DFT results

Calculations on K3CuCl5 (No. 97) with r2SCAN+U+rVV10 yield an average volume per atom of 27 Å^3/atom.
Calculations on PaRu3 (Pm-3m) with r²SCAN yield an average volume per atom of 16 Å^3/atom.
Calculations on La8AuSn2 (No. 12) with r²SCAN yield an average volume per atom of 33 Å^3/atom.
With r²SCAN, we obtain for CaRuSb2Te6 (No. 10) an average volume per atom of 32 Å^3/atom.
Measurements on ScFe2 (Fd-3m) find a volume of 14.53 Å³/atom (diffraction). With B3LYP, we obtain for C14 ScFe2 (No. 194) an average volume per atom of 16 Å^3/atom.
With r²SCAN, we obtain for Mg2Be9Si2 (I4/mcm) an average volume per atom of 11 Å^3/atom.
With r²SCAN, we obtain for Fe4As3 (C2/m) an average volume per atom of 14 Å^3/atom.
Calculations on ZrNi4Sn (F-43m) with r²SCAN yield an average volume per atom of 14 Å^3/atom.